First-principles data

Calculations on Al31As32Be (space group P-43m, #215) with DFT (r2SCAN) yield an incompressibility of 76 GPa.
Calculations on Ag2Mg3Pd (space group P4/mmm, #123) with DFT (r2SCAN) yield an incompressibility of 79 GPa.
Calculations on LaVSe4 (space group I41/a) with optPBE-vdW yield an incompressibility of 51 GPa.
Calculations on half-Heusler MgPtSn with PET-OMAD-S (machine-learned potential) yield an incompressibility of 95 GPa.
With DFT (r2SCAN), we obtain for AgPt2Y4 (space group R-3m, #166) an incompressibility of 86 GPa.
With r2SCAN+rVV10, we obtain for AsBiIn2 (space group P-4m2, #115) an incompressibility of 47 GPa.
With r2SCAN+rVV10, we obtain for Ba2Ca2SbAsO (space group I4mm) an incompressibility of 48 GPa.
With DFT (r2SCAN), we obtain for ScRuSi (space group Pnma) an incompressibility of 162 GPa.
With DFT-PBEsol, we obtain for CuNbPtRh (space group I-4m2, #119) an incompressibility of 251 GPa.
Calculations on OsPr3 (space group Pnma, #62) with DFT (r2SCAN) yield an incompressibility of 49 GPa.
With DFT (r2SCAN), we obtain for B5CN4 (space group I-4m2, #119) an incompressibility of 369 GPa.
With DFT (r2SCAN), we obtain for BaPdGe3 (space group I4mm) an incompressibility of 75 GPa.
With r2SCAN+rVV10, we obtain for C7H7BrO (space group P21) an incompressibility of 13 GPa.
With r2SCAN+rVV10, we obtain for MgZnSi2P4 (space group Pc) an incompressibility of 87 GPa.
With LAK, Reuss's bound, as under hydrostatic pressure, we obtain for chromium(III) oxychloride (space group Pmmn, #59) an incompressibility of 48 GPa. When it is measured, the bulk modulus is 29 GPa (orthorhombic FeOCl-type layered ambient phase, single crystal, single-crystal x-ray diffraction in diamond anvil cell).
Calculations on CaCu4Si3 (space group P4/mmm) with DFT (r2SCAN) yield an incompressibility of 111 GPa.